Simulation summary

## α-tin monoxide (space group P4/nmm), dilute zirconium replacing tin
r2SCAN+rVV10 results
ΔH<sub>sol</sub> at saturation: 3.41 eV
relaxation volume ΔV<sub>rel</sub>: -6.6 Å³ per solute atom
magnetic moment m of the solute: 0.1 Bohr magnetons
binding energy E<sub>b</sub> of the most strongly bound adjacent solute–vacancy pair: 1.39 eV

## PbTeS (S fraction 0.371) (space group Fm-3m), random solid solution
r2SCAN+rVV10 results
average first-neighbour Pb–Te interatomic distance: 3.22 Å
average first-neighbour Pb–S interatomic distance: 3.06 Å

## diamond(100) covered by Ti<sub>3</sub>Pt
r²SCAN results
interface energy per unit area: 3.15 J/m2

## Rh<sub>2</sub>Al<sub>9</sub> (space group P2<sub>1</sub>/c)
r²SCAN results
λ at the reflectance dip: 620 nm
reflectance at the dip: 57 %

## Pd<sub>9</sub>SnGe<sub>2</sub> (space group P4/mmm)
r²SCAN results
bulk modulus: 174 GPa

## BiGaTeO<sub>6</sub> (space group P312)
r²SCAN results
remark: signs depend on the cell's orientation
Pockels coefficient r<sub>22</sub>: 1.67 pm/V
Pockels coefficient r<sub>41</sub>: -0.76 pm/V

## YCuOSe (space group P4/nmm), nitrogen replacing oxygen
HSE06 results
(1-/0) CTL above the VBM: 0.04 eV
(1-/0) CTL below the CBM: 2.39 eV

## GeAs<sub>2</sub>O<sub>4</sub> (space group P2<sub>1</sub>/c), oxygen vacancy defect, crystallographic site 4e at (0.46, 0.11, 0.75), synthesis conditions most favoring the defect
r2SCAN with HSE06 band edges results
remark: further charges may be stable
defect formation energy at the valence band maximum (q = +2): -0.91 eV
defect formation energy at the valence band maximum (q = +1): 0.37 eV
defect formation energy at the valence band maximum (q = 0): 0.98 eV

## In<sub>3</sub>Ga<sub>3</sub>P<sub>4</sub>Sb<sub>2</sub> (space group P3m1), strained +3% in shear between [11-20] and [1-100]
PBEsol results
remark: without LO-TO splitting
maximum zone-center phonon frequency (no LO-TO splitting): 354 cm-1

## Ta<sub>3</sub>SeIBr<sub>6</sub> (space group P3m1)
r2SCAN+rVV10 results
formation energy: -0.99 eV atom⁻¹

## Sc<sub>5</sub>Pd<sub>4</sub>Si<sub>6</sub> (space group Immm)
r²SCAN results
V/N: 16.6 A^3/atom
lab value: volume = 16.50 Å³/atom (293 K, diffraction)

## CsScPt<sub>3</sub> (space group P-3m1), (0001) facet
r2SCAN+rVV10 results
surface energy σ: 0.07 J/m2